Simulation summary

ordered NaInSe1.5S0.5 (#5) was studied in r²SCAN+rVV10, where its electron effective mass for density of states calculations equals 0.25 m0, its CB effective density of states at 300 K equals 3.1e+18 cm⁻³, its energy separation between the two lowest conduction bands equals 1.56 eV, its effective mass (holes) equals 0.79 m0, its density of states effective mass of holes equals 0.83 m0 and its 300 K effective density of valence-band states NV equals 1.9e+19 cm⁻³. Co5GaB2 (#71) was studied in r2SCAN, where its formation enthalpy equals -0.11 eV per atom. Within revPBE+D3, CoPt3 (Pm-3m) is found to have a formation enthalpy of -0.05 eV per atom. Within r²SCAN+rVV10, ordered Hf0.5Zr0.5SSe (#6) is found to have an average volume per atom of 24.0 Å³ per atom. Within PBEsol, MnCo3Pt2Ni2 (P-4m2) (at 16 GPa) is found to have a calculated band gap of 0.00 eV. Within MACE-MPA-0 (machine-learned potential), Ta5Ru3 (P4/mmm) (remark: doubtful: the cell is unstable against strain in DFT) is found to have an incompressibility of 260 GPa. SnH8 (#119) (under an applied pressure of 1 GPa) was studied in GLLB-SC, where its CBM effective mass equals 0.52 m0. Within r2SCAN, Au7P10I (#162) is found to have an average volume per atom of 20.9 Å³ per atom. As measured, it has a volume of 20.44 Å³/atom (diffraction). Within r2SCAN, CrU2Se6 (#14) is found to have a Vzz at the Cr nucleus of 2.06 ×10²¹ V/m², an asymmetry parameter η of the Cr EFG tensor of 0.28, a Cr NQCC (absolute value) of 7.48 MHz and a highest nuclear quadrupole resonance frequency of chromium of 3.79 MHz. Zr3Ni8Al (R3m) was studied in r2SCAN, where its free-carrier plasma frequency equals 2.65 eV, its Fermi velocity vF (rms) equals 2.26 ×10⁵ m/s, its ρλ equals 16.9 ×10⁻¹⁶ Ω m², its minimum plasma energy ħω_p equals 2.61 eV, its ωp,max equals 2.73 eV and its ρλ product along the best axis equals 16.0 ×10⁻¹⁶ Ω m². Within r2SCAN, Mg3Au2In (P4/mmm) (remark: without LO-TO splitting) is found to have a highest Γ-point phonon frequency of 269 1/cm. Within r2SCAN, the (103) surface of SrNi2Ge2 (I4/mmm) (ending in Ni over Ge) is found to have an outward relaxation of surface Ni atoms relative to the slab center of -0.47 Å. Sr2Ir4Sn3Sb (#115) was studied in r2SCAN, where its DOS at EF with SOC equals 0.46 per eV per atom. Within r2SCAN, Ca2IrO4 (#61) is found to have an electron effective mass for density of states calculations of 15 m0, a CB effective density of states at 300 K of 1.5e+21 cm⁻³, a gap to the next-higher conduction band in the same spin channel of 0.00 eV, an effective mass (holes) of 1.8 m0, a density of states effective mass of holes of 5.7 m0 and a 300 K effective density of valence-band states NV of 3.4e+20 cm⁻³. Within r²SCAN+rVV10 with HSE06 band edges, monoclinic SrBiO3(011) with a trigonal PtS2(0001) overlayer is found to have a VBO (film − the substrate) of -0.52 eV and a CBO (film − the substrate) of -0.41 eV. Ca3S2BrCl (#8) was studied in r2SCAN, where its lowest zone-center optical phonon frequency (negative if imaginary) equals 83.63 1/cm, its average high-frequency dielectric constant equals 3.503 and its n∞ (orientational average) equals 1.872.